First-principles data

## orthorhombic Rb₂Mg₅P₄ in Cmcm
HSE06 results
theoretical minimum direct band gap: 2.71 eV
theoretical band gap with SOC: 2.70 eV

## BaLaPd2Zn2 in P-3m1
r2SCAN results
barium 5p occupation number per atom: 6.0
occupied Ba 5p band center relative to the Fermi level: -13.98 eV
lanthanum 5d occupation number per atom: 2.4
occupied La 5d band center relative to the Fermi level: -2.43 eV
lanthanum 4f occupation number per atom: 0.2
occupied La 4f band center relative to the Fermi level: -2.01 eV

## BaAu2Zn3 in P6/mmm
r2SCAN results
ω_p: 5.28 eV
rms band velocity at the Fermi level: 6.89 ×10⁵ m/s
figure of merit ρ_0λ: 14.2 ×10⁻¹⁶ Ω m²
plasma frequency along the direction where it is lowest: 4.15 eV
maximum plasma energy ħω_p: 7.00 eV
product of resistivity and electron mean free path along the most favourable axis: 8.82 ×10⁻¹⁶ Ω m²

## triclinic RbAu(SO₄)₂ in P-1
r2SCAN results
volume per atom: 14.8 Å³ per atom
measured: volume 14.54 Å³/atom (diffraction)

## trigonal CaMg₂Bi₂ in P-3m1, T/K = 300
r²SCAN+rVV10 results
size of cubic forces relative to harmonic forces in per cent for classical thermal motion: 21
four-phonon scattering as a percentage of all scattering of heat-carrying phonons: 12
percentage contribution of tunneling to thermal conductivity: 1

## P-3m1 CaCd2Sb2(0001) on R-3c FeBO3(0001)
r²SCAN+rVV10 with HSE06 band edges results
valence band discontinuity ΔE_v (positive if higher in CaCd₂Sb₂): 3.10 eV
conduction band discontinuity ΔE_c (positive if higher in CaCd₂Sb₂): -0.05 eV

## hafnon (HfSiO₄)
GAM results
remark: doubtful
electron band mass: 3.59 mₑ

## cubic Cs₂NaNpBr₆ in Fm-3m
r²SCAN+rVV10 results
volume per atom: 36.9 Å³ per atom

## orthorhombic YMgRh in Pnma
r2SCAN results
R at λ = 450 nm: 56 %
R at λ = 550 nm: 56 %
R at λ = 633 nm: 56 %
R at λ = 650 nm: 56 %

## trigonal InSiS₃ in P-31m, under biaxial strain of +0.5% in the (0001) plane
vdW-DF3-opt2 results
lowest zone-center optical phonon frequency (negative if imaginary): 45.34 cm-1

## Ca2MgAsClI2 in Pm
DD-r²SCANH+SOC results
theoretical minimum direct energy gap: 2.825 eV

## tetragonal Yb₂PdAuSb₂ in P-4m2
SevenNet-l3i5 (machine-learned potential) results
volume per atom: 24.9 Å³ per atom